First-principles data

When HfNi2Si2 (space group I4/mmm) is calculated with GGA-PBE, the heat of formation is -0.76 eV/atom.

When NaTlO2 (space group R-3m) (at 4.5 GPa) is calculated with MS2, the calculated bandgap is 0.88 eV.

We ran GGA-PBEsol on a neutral In-on-Ga antisite in In3GaP2As2 (space group Pm) (32-atom cell) and found that its mean outward relaxation of the nearest neighbours around the defect is 0.136 angstrom and its displacement d_max of the most displaced host atom is 0.149 angstrom.

We ran r²SCAN+U on MnCrCl4 (space group P2_12_12) and found that its theoretical density is 3.02 g/cm^3 and its E_hull (compound itself excluded from the hull) is 23 meV/atom.

When antiperovskite Ca3SbN is calculated with r²SCAN+rVV10, the E_hull (compound itself excluded from the hull) is -136 meV/atom.

We ran r²SCAN on K2AuP (space group Cmcm) and found that its theoretical density is 4.54 g/cm^3, its E_hull (compound itself excluded from the hull) is -60 meV/atom and its E_coh is 2.73 eV/atom.

We ran PET-OMAD-S (machine-learned potential) on galena (PbS) (space group Fm-3m) and found that its atomic volume is 25.7 Å^3/atom. When PbS (Fm-3m) is measured, the volume is 25.86 Å³/atom (120 K, diffraction).

We ran r²SCAN+D4 on PaXeF7 (space group P1) and found that its theoretical density is 5.26 g/cm^3.

We ran optB88-vdW on Ga2NP(11-20) surface (space group P3m1) (5.3 Å film) and found that its calculated bandgap is 0.88 eV.

We ran GGA-PBE on a neutral Hf vacancy defect (VHf) (site 2 of 2) in Hf3TiO8 (space group C222) (36-atom cell) and found that its total spin magnetic moment of the cell is 4 μB and its maximum spin magnetic moment on a single atom is 0.628 μB.

We ran PET-OMAD, anharmonic (SCPH), on a structure that the potential relaxed and DFT didn't on ZrGe (space group Cmcm) (temperature: 300) and found that its lowest static mode wavenumber in the superlattice at 300 K from SCPH using a machine-learned force field is 62 1/cm, its static frequency of the softest cell-doubling mode at 300 K (SCPH, machine-learned potential) is 67 1/cm, its anharmonicity measure σ including zero-point motion at 300 K from SCPH with a machine-learned potential is 0.16, its SCPH phonon free energy at 300 K using a machine learning interatomic potential is -15.9 meV/atom and its SCPH stabilisation temperature with a machine-learned force field is 0.0 K.

When BaAg2GeSe4 (space group I222) is calculated with r²SCAN+rVV10, the atomic volume is 26.4 Å^3/atom. Experiment gives it a volume of 26.44 Å³/atom (diffraction).

We ran r²SCAN on HgTaS2 (space group P6_3/mmc) and found that its atomic volume is 22.6 Å^3/atom.

We ran GGA-PBEsol on ZnSiN2 (space group R-3m) (+3% uniaxial strain along [1-100], other dimensions held) and found that its calculated lowest direct bandgap is 2.449 eV.

When LiNiSb2 (space group P-3m1) is calculated with r²SCAN, the phonon contribution to the resistivity at T = 300 K along the best-conducting axis is 11.35 μΩ cm, the ratio of the largest to the smallest principal resistivity is 2.64, the Ziman resistivity ρe-ph at T = 77 K (r²SCAN) is 2.60 μΩ cm, the phonon-limited (1/ρ)(dρ/dT) at T = 300 K from r2SCAN is 0.36 % per K, the Drude mean free time of electrons at 300 K from the r2SCAN functional is 13.2 fs and the plasma energy ħω_p (r2SCAN) is 5.09 eV.

When GeAsS (space group P-3m1) is calculated with r²SCAN+D4, the theoretical density is 4.31 g/cm^3 and the E_hull (compound itself excluded from the hull) is 86 meV/atom.